DFT results

BaBiBS4 (C2/m), Ho on Bi's site, in the growth that favours it most
functional: r2SCAN with HSE06 band edges
remark: further charges may be stable
defect formation energy ΔH_D,q (q = +2, E_F = E_V): -1.43 eV
defect formation energy ΔH_D,q (q = 0, E_F = E_V): 0.45 eV

YAgIn5 (P4/mmm)
functional: r2SCAN meta-GGA
L* (CIELAB colour): 86
CIELAB a*: 1
color parameter b*: 3
colour coordinate C* (CIELAB): 3

ordered CuGa0.5Al0.5O2 (P-3m1), H in an interstitial position, optimal growth conditions for forming the defect
functional: r2SCAN with HSE06 band edges
defect formation energy ΔH_D,q (q = 0, E_F = E_V): 1.80 eV
defect formation energy ΔH_D,q (q = -1, E_F = E_V): 4.18 eV

Y2IrSi (yttrium iridium silicide) (Amm2), (010) surface, 6.2 Å thin film
functional: r2SCAN meta-GGA
average DOS within approximately ±0.2 eV of the Fermi level: 0.741 states/eV per atom

Cu6CrO8 (Fm-3m)
functional: r2SCAN+U
max. atomic-sphere spin moment m_s: 2.11 Bohr magnetons

intermetallic Ni2CuGa (Fm-3m)
functional: r2SCAN meta-GGA
small-sphere absorption in water over the 400–700 nm range: 25 μm²/μm³
small-sphere absorption in water over the 700–1350 nm range: 6.2 μm²/μm³

CsRbHfCl6 (cesium rubidium hafnium chloride) (P-31c)
functional: r2SCAN+rVV10
EFG tensor eigenvalue V_zz for Cs: 6.09 ×10²¹ V/m²
EFG asymmetry parameter η at the Cs site: 0.00
magnitude of C_Q(Cs): 0.505 MHz
frequency of the uppermost Cs NQR line: 0.108 MHz
EFG tensor eigenvalue V_zz for Rb: 2.53 ×10²¹ V/m²
EFG asymmetry parameter η at the Rb site: 0.00

intermetallic TiAl5 (R-3c)
functional: r2SCAN+SOC
average DOS within approximately ±0.4 eV of the Fermi level: 0.572 states/eV per atom

HfRhPdZn (I-4m2)
functional: r2SCAN meta-GGA
ε″ (interband, 0.5 eV): 17
ε″ (interband, 0.75 eV): 17
ε″ (interband, 1 eV): 25
ε″ (interband, 1.25 eV): 29
ε″ (interband, 1.5 eV): 23
ε″ (interband, 2 eV): 18

Ti3Pd3GeSi2 (P-62m)
functional: r2SCAN meta-GGA
DOS at the Fermi level: 0.53 per eV per atom

CaMg2CdO4 (calcium magnesium cadmium oxide) (Cmmm)
functional: HSE06+BSE
lowest direct exciton binding energy: 0.551 eV
refractive index at 589 nm including excitonic effects: 1.999

ordered AgAlTe0.5Se1.5 (C2), F incorporated on the Te sublattice
functional: r2SCAN+rVV10 with HSE06 band edges
PL FWHM (300 K, electron capture, initial charge 0): 0.34 eV

MgSn4Se5 (magnesium tin selenide) (R-3m)
functional: r2SCAN+rVV10
modulus of elasticity in shear: 30.6 GPa
elastic modulus: 78.0 GPa
lateral contraction ratio ν: 0.28
mass density: 5.78 g/cm^3
bulk modulus −V(∂P/∂V): 57.9 GPa
elastic anisotropy (universal index): 1.2

CoPtO2 delafossite
functional: r2SCAN+U
√⟨u_c²⟩ of Co at 298 K: 0.045 Å
rms displacement of Co perpendicular to c at 298 K: 0.047 Å
√⟨u_c²⟩ of Pt at 298 K: 0.044 Å
rms displacement of Pt perpendicular to c at 298 K: 0.056 Å
√⟨u_c²⟩ of O at 298 K: 0.052 Å
rms displacement of O perpendicular to c at 298 K: 0.059 Å

intermetallic TaWIr6 (P-6m2)
functional: r2SCAN+SOC
average DOS within approximately ±0.4 eV of the Fermi level: 0.428 states/eV per atom

LaMgPt2P2 (P-3m1)
functional: r2SCAN meta-GGA
remark: metallic, and in good metals electrons carry most of the heat
B/G ratio: 3.81
longitudinal wave velocity: 4.13 km/s
shear sound velocity: 1.82 km/s
average speed of sound: 2.06 km/s
θ_Debye: 230 K
minimum lattice contribution to the thermal conductivity: 0.61 W m-1 K-1

Dy3InS6 (Pnnm), (010) surface, ending in half a plane of In over S, from the bulk band edges
functional: HSE06 hybrid DFT
remark: 4f levels left out
E_vac − E_CBM: 4.91 eV

Co5WSi4 (cobalt tungsten silicide) (P4/mmm)
functional: r2SCAN meta-GGA
net magnetization: 0.42 Bohr magnetons per atom

Ti2InAl3 (Cmmm)
functional: DFT (PBEsol)
aggregate compressional wave velocity V_P: 6.516 km/s
v_t (polycrystal): 3.876 km/s
Debye temperature Θ_D from the average sound velocity: 500.4 K

MgIn2Te4 (magnesium indium telluride) (I-4), holes
functional: r2SCAN+SOC
maximum S²σ/τ at room temperature: 7.0 ×10¹⁰ W/(m K² s)
maximum S²σ/τ at 600 K: 20 ×10¹⁰ W/(m K² s)
maximum S²σ/τ at 900 K: 35 ×10¹⁰ W/(m K² s)

HoSbO4 (P-1)
functional: r2SCAN+rVV10
m*_DOS,e: 0.49 m₀
hole DOS mass: 11.71 m₀
smallest splitting between the lowest and next conduction bands near the conduction band minimum: 1.61 eV
electron effective mass in the lightest direction: 0.45 m₀
m*_e along the heaviest axis: 0.57 m₀
energy separation between the CBM and the opposite-spin conduction band edge: 0.00 eV

Ba4Nb2O9 (barium niobium oxide) (P-3m1), holes
functional: HSE06+SOC
thermoelectric power at 600 K and a carrier density of 1e+18 cm⁻³: 806 μV K⁻¹
thermoelectric power at 600 K and a carrier density of 1e+19 cm⁻³: 608 μV K⁻¹
thermoelectric power at 600 K and a carrier density of 1e+20 cm⁻³: 410 μV K⁻¹
thermoelectric power at 600 K and a carrier density of 1e+21 cm⁻³: 219 μV K⁻¹

YScO2Se (P21/m)
functional: r2SCAN meta-GGA
c_V(298 K): 0.421 J/g·K

Nd2O2S (P-3m1)
functional: r2SCAN meta-GGA
cell volume per atom: 18.7 Å³ per atom
measured: volume = 18.31 Å³/atom (diffraction)

C21H17ClFN3O2 (P1)
functional: r2SCAN+rVV10
energy above the hull (EAH): 278 meV/atom
cohesive energy (E_coh): 5.11 eV per atom
mass density: 1.49 g/cm^3

K2Li2P2O7 (C2/c)
functional: r2SCAN meta-GGA
minimum P–O interatomic distance: 1.51 Å
minimum Li–O interatomic distance: 1.93 Å
minimum K–O interatomic distance: 2.62 Å

CaO2(001) (I4/mmm)/MgAl2Se4(0001) (R-3m)
functional: r2SCAN+rVV10 with HSE06 band edges
valence band discontinuity ΔE_v (positive if higher in the film): -1.15 eV
conduction band discontinuity ΔE_c (positive if higher in the film): 2.00 eV

La(0001) (P63/mmc)/Si3N4(10-10) (P31c) stack
functional: r2SCAN+rVV10
remark: this method failed a lab check: work of separation
interface separation energy: 3.27 J/m²

lithiowodginite (LiTa3O8), C incorporated on the O sublattice, Wyckoff position 8f (0.12, 0.32, 0.08), at the chemical potential limit most favorable to the defect
functional: r2SCAN with HSE06 band edges
defect formation energy ΔH_D,q (q = +4, E_F = E_V): -7.38 eV
defect formation energy ΔH_D,q (q = +3, E_F = E_V): -4.59 eV
defect formation energy ΔH_D,q (q = +2, E_F = E_V): -2.03 eV
defect formation energy ΔH_D,q (q = +1, E_F = E_V): 1.04 eV
defect formation energy ΔH_D,q (q = -1, E_F = E_V): 8.21 eV
defect formation energy ΔH_D,q (q = -2, E_F = E_V): 11.26 eV

Ti5Mo4In (P4/mmm)
functional: r2SCAN meta-GGA
small-sphere absorption in water over the 400–700 nm range: 12 μm²/μm³
small-sphere absorption in water over the 700–1350 nm range: 4.9 μm²/μm³

intermetallic CaLaZn2Ga2 (P-3m1)
functional: r2SCAN meta-GGA
EFG tensor eigenvalue V_zz for Ca: -0.20 ×10²¹ V/m²
EFG asymmetry parameter η at the Ca site: 0.00
magnitude of C_Q(Ca): 0.194 MHz
frequency of the uppermost Ca NQR line: 0.041 MHz
EFG tensor eigenvalue V_zz for La: 2.13 ×10²¹ V/m²
EFG asymmetry parameter η at the La site: 0.00

YAgTeSe (P21)
functional: r2SCAN+rVV10
energy above the hull (EAH): 48 meV/atom
cohesive energy (E_coh): 4.43 eV per atom
mass density: 6.27 g/cm^3
formation energy per atom including spin-orbit coupling: -1.241 eV per atom